First-principles data

We ran DFT-HSE06 on TaSr2CsO5 [Immm] and found that its calculated band gap is 4.94 eV.
In experiments on IrI3 (C2/m), the band gap is 1.49 eV (powder, 295 K, diffuse reflectance). When IrI3 [P-31m] is calculated with DFT (LDA), the calculated band gap is 0.93 eV.
When Zn4Mg4Se3S5 [P1] is calculated with DFT-HSE06, the calculated band gap is 3.58 eV.
When AlB2P3 [P3m1] (-1.5% uniaxial strain along [0001]) is calculated with LDA (VWN), the calculated band gap is 0.21 eV.
We ran HSEsol on AuTlSe [Cmcm] and found that its calculated band gap is 0.95 eV.
We ran HSEsol+SOC on the (110) surface of AlMoTi2 [P4/mmm] (9.1 Å film) and found that its calculated band gap is 0.00 eV.
When Ge3Sn2SeTe4 [Imm2] (+3% biaxial strain in the (001) plane) is calculated with DFT (LDA), the calculated band gap is 0.00 eV.
We ran DFT-PBEsol on Ca6LiNa2N3Se3 [C2/m] (+1.5% biaxial strain in the (100) plane) and found that its calculated band gap is 0.73 eV.
We ran LAK on GaSc4YN6 [Pmmm] and found that its calculated band gap is 0.87 eV.
In the lab, MoSe2 (P63/mmc) shows a band gap of 1.1 eV (2H, indirect). When 2H-MoSe2 [P6_3/mmc] (on the r2SCAN+rVV10 structure) is calculated with HSE06 with spin-orbit coupling, the calculated band gap is 1.38 eV.
We ran DFT-HSE06 on Eu3TcO6 [R-3] and found that its calculated band gap is 0.00 eV.
When AlCuTe2 (I-42d) is measured, the band gap is 2.06 eV. When AlCuTe2 [I-42d] is calculated with r²SCAN+rVV10, corrected for spin-orbit coupling, the calculated band gap is 1.54 eV.
In the lab, YRbS2 (R-3m) shows a band gap of 4.04 eV (doped, band edge in photoluminescence excitation). We ran SCAN on YRbS2 [P6_3/mmc] and found that its calculated band gap is 2.79 eV.
When Co4NbSc [F-43m] is calculated with DFT-r2SCAN, the calculated band gap is 0.00 eV.
We ran DFT-HSE06 on CdCuGeO4 [P2_1/c] and found that its calculated band gap is 3.31 eV.
We ran DFT-HSE06 on Ta2NiO6 [P4_2/mnm] (on the r2SCAN+U structure) and found that its calculated band gap is 4.39 eV.